How well do first-principles methods describe crednerite CuMnO2?

Density. Calculations give 5.53 g/cm³ with r2SCAN+rVV10, 5.46 g/cm³ with r2SCANh, 5.28 g/cm³ with GGA-PBE, 5.46 g/cm³ with r²SCAN, 5.537 g/cm³ with GGA-PBEsol, 5.4 g/cm³ with r2SCAN+U and 5.46 g/cm³ with r2SCAN+U+rVV10. Measurements give 5.49 g/cm³ (crednerite, calculated from cell), 5.34 g/cm³ (crednerite), 5380 kg/m³, or 5.38 g/cm³ (crednerite) and 5.3 g/cm³ (crednerite).

Bulk modulus. Calculations give 83.6 GPa with PBE, Reuss's bound, as under hydrostatic pressure, 213 GPa with LDA, 122 GPa with PBE0, 98.7 GPa with optB86b-vdW, Reuss's bound, as under hydrostatic pressure, 75.8 GPa with vdW-DF2, Reuss's bound, as under hydrostatic pressure, 81.7 GPa with RPBE, 123 GPa with GGA-PBEsol, 117 GPa with optB86b-vdW, 117 GPa with r2SCAN+D3, Reuss's bound, as under hydrostatic pressure, 106 GPa with vdW-DF3-opt2, Reuss's bound, as under hydrostatic pressure, 103 GPa with GGA-PBE, 95.8 GPa with PBEsol, Reuss's bound at 300 K, on the crystal relaxed again in that, 99.3 GPa with LAK, Reuss's bound, as under hydrostatic pressure and 129 GPa with r²SCAN. Measurements give 116 GPa (monoclinic distorted delafossite, powder, synchrotron XRD in diamond anvil cell).

Volume. Calculations give 11.6 Å³/atom with optB88-vdW, 11.17 Å³/atom with GGA-PBEsol, 12.13 Å³/atom with SevenNet-l3i5 (machine-learned potential), 11.82 Å³/atom with GGA-PBE, 12.45 Å³/atom with BLYP, 11.45 Å³/atom with r²SCAN, 11.63 Å³/atom with HSE, 11.4 Å³/atom with vdW-DF3-opt2, 11.31 Å³/atom with r2SCAN+D3, 12.19 Å³/atom with PBE+U, 11.25 Å³/atom with AM05, 11.44 Å³/atom with r2SCAN+U+rVV10, 11.42 Å³/atom with r2SCAN+D4 and 11.63 Å³/atom with PBE0. In the lab it is 11.38 Å³/atom (diffraction).